Simulation summary

Formula	Symmetry	System	Theory	Result	experiment
H₂CdO₂	P-3m1, trigonal	(0001) plane strained biaxially by -2.4%	DFT-LDA	strain energy 6.109 meV/atom; average in-plane stress (tensile positive) -4.142 GPa	-
Hg₃O(SO₄)	Cm, monoclinic	-	r2SCAN meta-GGA	D_calc 7.62 g/cc; energy relative to the most stable decomposition products 60 meV/atom; cohesive energy E_c 2.91 eV atom⁻¹	-
LuTiTaB6	P6mm	no spin	r2SCAN meta-GGA	volume per atom 9.4 Å3/atom	-
B1 calcium sulphide	-	(001) plane strained biaxially by +2.4%	DFT (PBEsol)	speed of sound (longitudinal, polycrystalline) 6.320 km s⁻¹; polycrystalline transverse sound velocity 3.855 km s⁻¹; Debye temperature derived from elastic moduli 444.3 K	-
scandium(III) chloride	R-3, rhombohedral	temperature: 600, doping: 21	scattering in proportion to the density of states in r2SCAN with spin-orbit coupling	thermoelectric power for 10²¹ electrons/cm³ at 600 K assuming a relaxation time inversely proportional to the density of states -267 uV/K; Seebeck coefficient at 600 K and a hole concentration of 10²¹ cm⁻³ with a scattering rate proportional to the density of states 80 uV/K	-
thallium copper sulfide TlCu₃S₈	R-3, rhombohedral	-	r2SCAN+rVV10	D_calc 5.15 g/cc; energy relative to the most stable decomposition products 39 meV/atom; cohesive energy E_c 3.46 eV atom⁻¹; density of states at the Fermi level 0.30 per eV per atom	-
PbCuI3	P3m1	orbitals: Cu I Pb	r2SCAN+rVV10	Pb p-projected share of the highest occupied states of the isolated monolayer 0.0 %; Cu s contribution to the monolayer conduction band minimum 1 %; Cu d character at the conduction band minimum of the free-standing monolayer 0.0 %; I s contribution to the monolayer conduction band minimum 12 %; I p contribution to the monolayer conduction band minimum 8 %; Pb s contribution to the monolayer conduction band minimum 0.0 %	-
strontium zinc tungstate	Fm-3m, cubic	-	r2SCAN+rVV10	total magnetic moment per atom 0.00 μB per atom	-
antiperovskite Cr3GaN	Pm-3m	-	DFT (PBEsol)	volume per atom 10.8 Å3/atom	-
Hg₂PCl₂	C2/m, monoclinic	-	HSE06 hybrid DFT	calculated E_gap 2.56 eV	-
La2MgPdO6	R-3	-	r2SCAN+rVV10	D_calc 6.91 g/cc; energy relative to the most stable decomposition products -87 meV/atom; cohesive energy E_c 5.95 eV atom⁻¹	-
manganese iron rhodium telluride MnFeRh₂Te₂	P-4m2, tetragonal	-	r2SCAN meta-GGA	largest local moment 4.21 μB; magnetization 0.91 T; abs((N_↑ − N_↓)/(N_↑ + N_↓)) at E_F 100 %; energy gain of the FM state over the most stable alternative spin configuration 28.1 meV per magnetic atom	-
rubidium mercury tin fluoride Rb₂Hg₃Sn₂F₁₂	C2/m, monoclinic	-	r2SCAN+rVV10 with independent particles and HSE06's gap	ion-clamped dielectric constant within the independent-particle approximation (IPA) 3.11; polarization-dependent absorption edge shift 1.28 eV; absorption coefficient at 589 nm 0.00 per μm	-
lithium manganese oxide LiMn₃O₄	P-4m2, tetragonal	-	r2SCAN meta-GGA	largest local moment 3.88 μB; magnetization 0.00 T; abs((N_↑ − N_↓)/(N_↑ + N_↓)) at E_F 0.0 %; energy gain of the FM state over the most stable alternative spin configuration -76 meV per magnetic atom	-
Mn₂VSbO₆	P2₁/c, monoclinic	-	r2SCAN+U	total magnetic moment per atom 0.00 μB per atom	-
silver manganese chromium oxide AgMnCrO₄	Imma, orthorhombic	-	r2SCAN meta-GGA	formation energy from the elements -1.73 eV atom⁻¹	-
Ta-Co compound Ta₂Co	I4/mcm, tetragonal	-	DFT (PBEsol)	volume per atom 15.1 Å3/atom	volume 15.49 Å³/atom (diffraction)
LiCa2MnH6	Fm-3m	-	r2SCAN meta-GGA	calculated E_gap 1.83 eV	-
cesium iridium arsenide CsIr₂As₂	I4/mmm, tetragonal	-	r2SCAN meta-GGA	total magnetic moment per atom 0.00 μB per atom	-
Ni2Mn3O8	C2/m	-	r2SCAN+U	largest local moment 2.62 μB; energy gain of the FM state over the most stable alternative spin configuration -48 meV per magnetic atom	-
Pt6ZnSn	P4/mmm	-2.4% uniaxial strain along [001]	PET-OMat-S (machine-learned potential)	strain energy 2.707 meV/atom; σ (uniaxial, tension positive) -2.236 GPa	-
FeScGe₂O₇	C2, monoclinic	-	r2SCAN+U	total magnetic moment per atom 0.00 μB per atom	-
Lu3ScPb2Te2	R3m	-	r2SCAN meta-GGA	total magnetic moment per atom 0.00 μB per atom	-
BaLu2F8	C2/c	-	PBE0	formation energy from the elements -4.16 eV atom⁻¹	-